First-principles data

At the r2SCAN+rVV10 level, cubic Na6SrCl8 [Fm-3m, no. 225] shows an E(VB) − E(VB−1) of 0.00 eV.
At the r2SCAN+rVV10 level, monoclinic C11H7Cl2NS [P21, no. 4] shows a modulus of elasticity in shear of 5.3 GPa, a Young's modulus of 13.8 GPa, a lateral contraction ratio ν of 0.31, a density ρ of 1.67 g/cc, a hydrostatic bulk modulus of 11.7 GPa and an elastic anisotropy index Aᵁ of 1.9.
At the r2SCAN+U level, rhombohedral Ca2MnWO6 [R3, no. 146] (for T = 300 K) shows a third-order anharmonic force in classically sampled thermal configurations as a percent of the harmonic force of 16, a four-phonon percentage of the total scattering rate of heat-carrying phonons of 5 and a coherence contribution to lattice thermal conductivity in percent of 11.
According to r²SCAN, Ta3Pd2Pt2 [Cmmm] has an average volume per atom of 16.0 Å³/atom.
According to r²SCAN, tetragonal AgAuO2 [I4122, no. 98] has a N(E_F) including spin-orbit coupling of 0.15 per eV per atom.
At the r²SCAN level, MgAgGaSe3 [Cm] shows a transverse acoustic velocity v_T in polycrystalline form of 1.840 km/s and a Debye temperature (elastic) of 210.0 K.
According to r²SCAN, YMnRh2 [Fm-3m] has a CIE 1976 lightness of 77, a redness (a*) of 3, a b* coordinate in CIELAB colour space of 6 and a CIE 1976 a,b chroma of 6.
At the HSE06 level, monoclinic CaAlTaO5 [P21/c, no. 14] shows a bandgap calculated with spin–orbit coupling (SOC) of 5.54 eV.
According to HSE06 + spin-orbit coupling, n-type conduction in trigonal SrMg5Bi4 [P-3m1, no. 164] has a largest ratio of power factor to scattering time at 600 K of 29 ×10¹⁰ W/(m K² s) and a largest ratio of power factor to scattering time at 900 K of 41 ×10¹⁰ W/(m K² s).
At the r²SCAN level, MgHf2N [R3m] shows an average volume per atom of 17.1 Å³/atom.
At the r²SCAN level, monoclinic niobium diphosphide [C2/m, no. 12] (under uniaxial strain of +3.6% in the [010] direction) (remark: without LO-TO splitting) shows a highest Γ-point phonon frequency of 447 cm⁻¹.
At the r2SCAN+rVV10 level, orthorhombic CsSmCdTe3 [Cmcm, no. 63] shows an average volume per atom of 37.7 Å³/atom. As measured, it has a volume of 37.87 Å³/atom (293 K, diffraction).
According to HSE06, tetragonal CeSmO2Cl2 [P4mm, no. 99] (remark: 4f levels left out) has a calculated minimum vertical gap between the valence and conduction bands of 3.43 eV.
At the r2SCAN + spin-orbit coupling level, tetragonal CaCu2Si2 [I4/mmm, no. 139] (remark: The undoped crystal's own electrons and holes change the coefficient by 10 μV/K or more up to 10²¹ per cm³ at 300 K, up to 10²¹ at 600 K and up to 10²¹ at 900 K, and the second set's often at heavier doping and lower temperature too. Those values hang on the overlap, and on giving electrons and holes the same relaxation time. r2SCAN can close a real gap) shows a 300 K thermoelectric power (TEP) without doping of 1 μV K⁻¹, a 600 K thermoelectric power (TEP) without doping of 3 μV K⁻¹ and a 900 K thermoelectric power (TEP) without doping of 4 μV K⁻¹.
According to r2SCAN+rVV10, rhombohedral Ba2IrGe [R3m, no. 160] has an incompressibility of 22 GPa.
At the r2SCAN50 level, monoclinic LaScGe2O7 [C2, no. 5] shows a calculated smallest direct gap of 9.199 eV.
According to r²SCAN, LaCu4Si2 [Cmmm] has a modulus of elasticity in shear of 66.1 GPa, a Young's modulus of 167 GPa, a lateral contraction ratio ν of 0.26, a density ρ of 6.88 g/cc, a hydrostatic bulk modulus of 118 GPa and an elastic anisotropy index Aᵁ of 0.44.
At the r2SCAN+rVV10 shifted to the HSE06 gap level, rhombohedral KAg2YBr6 [R3, no. 146] shows an energy at which direct absorption first reaches 1 per micrometre of 4.21 eV, a calculated excess of the optical onset over the energy gap of 0.79 eV, an energy at which direct absorption first reaches 10 per micrometre of 4.40 eV, a direct contribution to the absorption coefficient at 589 nm of 0.00 per μm and a limiting efficiency of a 0.5-micrometre-thick solar cell based on the direct absorption spectrum of 0.1 %.
At the r²SCAN level, AgPtAuF6 [P-31c] shows an average volume per atom of 14.7 Å³/atom.
At the r²SCAN level, monoclinic Mg2AuGa2 [C2/m, no. 12] shows a C44 of 27.2 GPa, a C55 of 41.6 GPa, a C66 of 26.0 GPa, a C15 of 0.9 GPa, a C25 of 10.7 GPa and a C35 of -3.2 GPa.
At the r2SCAN+rVV10 with HSE06 band edges level, B1 NaI(100)/cubic PbTe(100), coincidence cell 2 shows a VBO (NaI − PbTe) of -1.36 eV and a CBO (NaI − PbTe) of 2.72 eV.
At the r2SCAN+rVV10 level, 1L-Bi2Te3/VSe2 shows an unrelaxed work of separation W_sep of 0.271 J/m^2, a vertical distance between the monolayer and the surface of 3.44 Å, a contact work function of 5.23 eV and a vacuum level shift on adding the 2D layer of -0.218 eV.
At the MACE-MPA-0 (machine-learned potential) level, Mg3ScGaO6 [R3m] shows an incompressibility of 141 GPa.
According to r2SCAN with the coupling to phonons, tetragonal TiNbCu [P4/nmm, no. 129] (spin-orbit: if heavy) has an electronic heat capacity coefficient calculated with r2SCAN, after any correction for spin-orbit interaction of 10.62 mJ/(mol K²).
According to r²SCAN, monoclinic Ba2NiRuTe6 [P2, no. 3] has an average volume per atom of 31.7 Å³/atom.
According to r2SCAN+rVV10, monoclinic Mn4CrTe8 [C2/m, no. 12] has a magnetic moment at the Cr site of 3.34 μ_B.
According to r²SCAN, tetragonal ordered Mg0.5Hg0.5S [I-42d, no. 122] has an electron effective mass in the ab plane of 0.22 m₀ and an electron effective mass along [001] of 0.24 m₀.
At the r2SCAN + spin-orbit coupling level, electrons in Ba3Hf2Se7 [I4/mmm] (remark: The undoped crystal's own electrons and holes change the coefficient by 10 μV/K or more up to 10¹⁸ per cm³ at 600 K and up to 10¹⁹ at 900 K, and the second set's often at heavier doping and lower temperature too. Those values hang on the gap, and on giving electrons and holes the same relaxation time. r2SCAN usually makes a gap too narrow. HSE06 gives these bands a gap of 0.94 eV) shows a Seebeck coefficient (1e+18 cm⁻³ doping, 900 K) of -331 μV K⁻¹, a Seebeck coefficient (1e+19 cm⁻³ doping, 900 K) of -326 μV K⁻¹ and a Seebeck coefficient (1e+20 cm⁻³ doping, 900 K) of -154 μV K⁻¹.
At the r²SCAN level, monoclinic Na3Pu2TaN6 [C2/m, no. 12] shows a heat of formation of -1.00 eV/atom.
According to r2SCAN+rVV10, Ge6S50Te44 glass (remark: a learned potential made the glass) has a phonon heat capacity C_v(500 K) in the harmonic approximation of 0.317 kJ/(kg K) and a phonon heat capacity C_v(600 K) in the harmonic approximation of 0.320 kJ/(kg K).
At the r²SCAN level, tetragonal La2Ir4Ga3Sb [P-4m2, no. 115] shows a number of electrons in occupied 5d states per La atom of 2.0, a barycentre of the filled part of the La 5d band referenced to the Fermi energy of -2.88 eV, a number of electrons in occupied 4f states per La atom of 0.2, a barycentre of the filled part of the La 4f band referenced to the Fermi energy of -1.84 eV, a number of electrons in occupied 5d states per Ir atom of 8.1 and a barycentre of the filled part of the Ir 5d band referenced to the Fermi energy of -2.61 eV.
At the r2SCAN + spin-orbit coupling level, tetragonal CsSrBi [P4/nmm, no. 129] shows a r2SCAN band gap with spin-orbit coupling of 0.96 eV.